According to DFT-PBEsol, Zn2SSe [P3m1] has a lowest Γ-point phonon frequency excluding acoustic modes (imaginary reported as negative) of 61.07 cm-1.
According to hybrid DFT (HSE06), wurtzite HgTe [P63mc] (on the lattice of CdTe) has a calculated electronic band gap of 0.00 eV. When unstrained HgTe (F-43m) is measured, the band gap is 0 eV (a semimetal, at an unstated temperature).
According to DFT (r2SCAN), hexagonal ZnTe [No. 186] (remark: without LO-TO splitting) has a top zone-centre optical mode of 177 cm-1. When ZnTe (zinc blende, F-43m) is measured, the highest zone-centre phonon is 177 cm⁻¹ (single crystal, 300 K, off-resonance Raman).
According to r²SCAN+rVV10, RaTeI [Pma2] has a mean atomic volume of 41.9 A^3/atom.
According to DFT (r2SCAN), the neutral point defect V_{Si} in low cristobalite (SiO2) (24-atom cell, Si-rich) (remark: doubtful: it includes the strain energy of another functional's geometry) has an E_f of 16.91 eV.
According to r²SCAN+rVV10, averaged at 300 K, gamma-GaSe [R3m] has an average hole effective mass of 0.37 mₑ. Measurements on GaSe (phase not stated) find a hole mass of 0.5 m_e (density-of-states, approximate value, p-type, Hall constant).
According to hybrid DFT (HSE06), a neutral Al-on-Ga antisite (site 3 of 3) in In2Ga3AlN6 [Pm] (24-atom cell) has a calculated maximum gap around the Fermi energy of 1.741 eV and a calculated energy of the lowest unoccupied state relative to the highest occupied state of 1.741 eV.
At the r²SCAN linear response, Monte Carlo level, NiFeO(PO4) [C2/c] (transition: Néel) shows a T_N (linear response) of 298 K.
According to rSCAN, LuYMg8Rb2Sb8 [No. 12] has a hole effective mass m_h* harmonically averaged over directions of 0.211 mₑ.
According to DFT-PBEsol, NiLi3NCl [No. 44] has a ρ_el-ph (T = 300 K, lowest-resistivity direction) of 1.47 micro-ohm cm, a maximum-to-minimum directional resistivity ratio of 420.69 and a 300 K nanowire resistivity for a square cross section 8 nm on a side of 2.8 micro-ohm cm.
According to HSE06+D3, ZrSe2 [No. 166] has a formation enthalpy of -1.52 eV/atom.
According to DFT-PBE, Sr4Se3S [No. 221] has a hole effective mass m_h* harmonically averaged over directions of 0.418 mₑ.
According to PET-OMat-S (machine-learned potential), AlBNAs [No. 160] has a mean atomic volume of 12.7 A^3/atom.
According to DFT (r2SCAN), Zr2ScLiO6 [No. 31] has a density of 4.52 g/cm3, an energy relative to competing phases of 34 meV per atom and an E_coh per atom of 6.91 eV/atom.
According to PBE+SOC, half-Heusler NiYSb (at 3 GPa) has a calculated electronic band gap of 0.31 eV.
At the r²SCAN+rVV10 level, RbIF4 [I4/mcm] shows a density of 3.93 g/cm3, an energy relative to competing phases of 18 meV per atom and an E_coh per atom of 3.05 eV/atom.
According to DFT-PBE, AlTi [No. 164] (4 + 4 superlattice) has a mean atomic volume of 17.0 A^3/atom.
According to DFT (r2SCAN), Sn3In4O12 [No. 2] has a shear modulus of elasticity of 71 GPa and a Young's modulus (Y) of 190 GPa.
According to PBEsol, harmonic, ThBeN2 [No. 166] has a lowest Γ-point optical phonon frequency (PBEsol, negative if imaginary) of 243 cm-1, an ω_max(Γ) (PBEsol, no NAC) of 1247 cm-1, a lowest phonon frequency at cell-doubling q-points (PBEsol, negative if imaginary) of 33 cm-1, a largest imaginary phonon frequency from PBEsol (shown as negative, 0 if none) of 0 cm-1, an ω_max (PBEsol phonons) of 1356 cm-1 and a mean vibrational frequency calculated with the PBEsol functional of 407 cm-1.
At the LDA+U level, Sn2HfGeO8 [No. 10] shows a hole effective mass m_h* harmonically averaged over directions of 1.703 mₑ.
At the hybrid DFT (HSE06) level, AlCuCl4 [No. 7] shows a calculated electronic band gap of 4.68 eV. Measurements on AlCuCl4 (P-42c) find an optical gap of 4.39 eV (powder, diffuse reflectance).
At the DFT (r2SCAN) level, AlIr4Mn2Ge [No. 123] shows a density of 14.67 g/cm3, an E_coh per atom of 5.86 eV/atom and a total DOS at the Fermi energy of 0.227 per eV per atom.
According to DFT-PBEsol, a neutral Ga interstitial in YGa2 [P6/mmm] (24-atom cell) has an electronic density of states near the Fermi level (within about 0.4 eV) of 0.350 states/eV per atom.
According to hybrid DFT (HSE06), ThBaF6 [No. 187] has a calculated direct gap E_g^dir of 7.50 eV.